DFT results

BaAlSiH in P3m1 by HSE06 => calculated band-gap energy 1.19 eV
monoclinic CuAgI$_{2}$ in P2$_{1}$/m, sheet, 2-layer-thick film by HSEsol => calculated band-gap energy 2.60 eV
CsLiPb2 in Fd-3m by HSE06 => calculated band-gap energy 0.05 eV
δ-HAlO$_{2}$ in Pmn2$_{1}$, under biaxial strain of -1.5% in the (001) plane by HSE06 => calculated band-gap energy 8.31 eV
tetragonal Be$_{4}$NaP$_{3}$ in P4/mmm, start: r²SCAN by GW (G0W0 from r2SCAN) => calculated band-gap energy 1.42 eV
tetragonal HgAg$_{2}$I$_{4}$ in P$\bar{4}$2m by r2SCANh => calculated band-gap energy 2.02 eV [expt.: HgAg2I4 (I-4): band gap 2.45 eV (nanostructure, diffuse reflectance)]
orthorhombic CuCsO in Cmcm by HSE06 => calculated band-gap energy 2.20 eV
tetragonal NbRu$_{2}$ScTe$_{2}$ in P$\bar{4}$m2 by HSE06 => calculated band-gap energy 0.97 eV
orthorhombic AlMgIr$_{2}$Y$_{2}$ in Pmma, (2+2) SL by r2SCAN+rVV10 => calculated band-gap energy 0.00 eV
wurtzite ZnS, uniaxially strained by -1% along [0001] by PBEsol => calculated band-gap energy 2.21 eV [expt.: unstrained ZnS (2H, P63mc): band gap 3.91 eV (2 K, gap at Gamma)]
α-quartz SiO$_{2}$ in P3$_{1}$21 by GW (G0W0 from PBE) => calculated band-gap energy 8.83 eV [expt.: band gap 8.9 eV (α-quartz)]
tetragonal MgCsI$_{3}$ in I4/mcm by rev-vdW-DF2 => calculated band-gap energy 1.67 eV [expt.: MgCsI3 (CsNiCl3 type, P63/mmc): band gap 4.8 eV (approximate value)]
B2 FeCo in Pm$\bar{3}$m, under uniaxial strain of -3% in the [110] direction, other dimensions fixed by RPBE => calculated band-gap energy 0.00 eV [expt.: unstrained FeCo (phase not stated): band gap 0 eV (metallic, no gap)]
cubic GePb$_{7}$ in P$\bar{4}$3m by PBE => calculated band-gap energy 0.00 eV
NaBBr4 in P21/m by r2SCAN+rVV10 => calculated band-gap energy 5.03 eV
antifluorite Na$_{2}$Te by HSE06@PBE => calculated band-gap energy 2.84 eV